Formula, Space group, Case, Method, Result, experimental value
C54 RuAl2, -, pressurized to 8 GPa, PBEsol, wavenumber of the lowest-lying optical phonon at the Brillouin zone centre (negative if imaginary) 144.6 cm^-1; isotropically averaged linear thermal expansion coefficient (TEC) at 300 K 6.553 ×10⁻⁶ K⁻¹; Grüneisen γ(300 K) 1.585; constant-pressure heat capacity (Cp) at 300 K 63.60 J/(mol K); entropy (298.15 K) 61.14 J/(mol K), "RuAl2 (orthorhombic TiSi2 type, Fddd) at ambient pressure: heat capacity = 62.01 J/(mol K) (ceramic, 300 K, laser flash)"
MnCo2Al4, R-3m, -, "r²SCAN, harmonic, at constant volume", harmonic heat capacity at 298 K by r2SCAN 151.9 J/(mol K), -
orthorhombic CsCoAmSe3, Cmcm, -, r²SCAN+rVV10, energy above hull (E_hull) 0.0 meV atom⁻¹; E_coh 4.05 eV atom⁻¹; density of states at the Fermi level 0.41 per eV per atom; unenhanced Sommerfeld coefficient γ 5.88 mJ/(mol K²); volumetric mass density 6.24 g/cm³; formation energy per atom including spin-orbit coupling -1.317 eV atom⁻¹, -
Sc6FeS2, P-62m, -, r2SCAN, energy above hull (E_hull) 154 meV atom⁻¹; E_coh 4.68 eV atom⁻¹; density of states at the Fermi level 0.84 per eV per atom; unenhanced Sommerfeld coefficient γ 17.91 mJ/(mol K²); volumetric mass density 3.85 g/cm³, -